Calculated properties

- tetragonal CHN, P = 3 GPa: r2SCAN+D3(BJ) volume 10 Å³ per atom
- CuK₃O₂ [Ibam, No. 72]: r2SCAN+D3(BJ) volume 19 Å³ per atom
- CuPt₂ [P6₃/mmc, No. 194]: MEAM (force field) volume 14 Å³ per atom
- SnIr₂Sb₂ [P6₃/mmc, No. 194]: r2SCAN volume 21 Å³ per atom
- Ti3W2Rh [I4/mmm], I4/mmm order with 67% unlike pairs: PET-MAD-S 1.6 (machine-learned potential) volume 15 Å³ per atom
- MgYInSiO6 [R3]: PBEsol volume 10 Å³ per atom
- Tl₂Te [C2/c, No. 15]: PBE volume 36 Å³ per atom [measured: volume 32.68 Å³/atom (293 K, diffraction)]
- Hf₆Sc₉KCs₂N₁₈ [P3̄1m, No. 162]: r2SCAN volume 13 Å³ per atom
- PbCsPS₄ [Pnma, No. 62]: r2SCAN+rVV10 volume 28 Å³ per atom [measured: volume 28.09 Å³/atom (293 K, diffraction)]
- AuCu₅Ce [Pnma, No. 62]: r2SCAN volume 15 Å³ per atom [measured: volume 15.53 Å³/atom (diffraction)]
- GaRuSc [P6̄2m, No. 189]: r2SCAN volume 16 Å³ per atom
- Ag₃PSe₄ [Pmn2₁, No. 31], under biaxial strain of -3% in the (001) plane: r2SCAN volume 24 Å³ per atom
- Ta₂TiSe₄S₂ [P3m1, No. 156]: r2SCAN+rVV10 volume 22 Å³ per atom
- Zn₂Co₅GeB₂ [P4/mbm, No. 127]: r2SCAN volume 10 Å³ per atom
- Zn₄Mg₃Se₇ [R3, No. 146]: HSE06 volume 25 Å³ per atom
- TiVO2 [Pbcm]: r2SCAN+U volume 10 Å³ per atom